Al7P2AsSb4 (R3m) | PET-MAD-S 1.6 (machine-learned potential) | V/N: 25.8 Å^3/atom
TaFeRhZn (F-43m) | DFT (r2SCAN) | V/N: 13.9 Å^3/atom
GaV4Ge (P4/mmm) | DFT (r2SCAN) | V/N: 13.9 Å^3/atom
WNi4Al3 (I4/mmm), -2% uniaxial strain along [001] | r²SCAN+rVV10 | V/N: 12.2 Å^3/atom
BaAu9In2 (R-3m) | DFT (r2SCAN) | V/N: 21.2 Å^3/atom
AuPt2 (I4/mmm) | DFT (r2SCAN) | V/N: 16.0 Å^3/atom
SnAlAu2Ba (P4/nmm) | DFT (r2SCAN) | V/N: 24.5 Å^3/atom
SnAuSb (P3m1) | hybrid DFT (HSE06) | V/N: 24.9 Å^3/atom
Ag2RbICl6 (P1) | r²SCAN+rVV10 | V/N: 28.1 Å^3/atom
RbIn2MoF8 (C2/m) | r²SCAN+U | V/N: 17.1 Å^3/atom
NpTlNa2Br6 (R3) | r²SCAN+rVV10 | V/N: 33.2 Å^3/atom
Ti4Ta5W4Al3 (Fm-3m) | DFT (PBEsol) | V/N: 16.3 Å^3/atom
AuAlO2 (Pna21) | OFR2 | V/N: 15.1 Å^3/atom
ScRuGa (Imma) | r²SCAN+rVV10 | V/N: 16.2 Å^3/atom
SrMgRu2O8 (P-3m1) | DFT (r2SCAN) | V/N: 15.8 Å^3/atom
1T-TiS2 (P-3m1) | HSE06+D3(BJ) | V/N: 17.9 Å^3/atom; vs expt.: volume 19.14 Å³/atom (diffraction)
AmCs2Br6 (P-3m1) | r²SCAN+rVV10 | V/N: 36.1 Å^3/atom
Ag2AuIn (P4/mmm) | SevenNet-0 (machine-learned potential) | V/N: 18.9 Å^3/atom
BiZn3 (R-3m) | r²SCAN+rVV10 | V/N: 19.2 Å^3/atom
Ga5AlCu2Ni2Ir2 (I4mm), pressure: 8 GPa | PET-OMAD-S (machine-learned potential) | V/N: 12.3 Å^3/atom
NaGe2N3 (Cmc21) | hybrid DFT (HSE06) | V/N: 12.2 Å^3/atom
Sr5GeSb2 (Pnma) | r²SCAN+rVV10 | V/N: 35.5 Å^3/atom
Ba3NpZr2O9 (P-3m1) | r²SCAN+U | V/N: 15.7 Å^3/atom
NiIr (Pm-3m) | DFT (LDA) | V/N: 12.0 Å^3/atom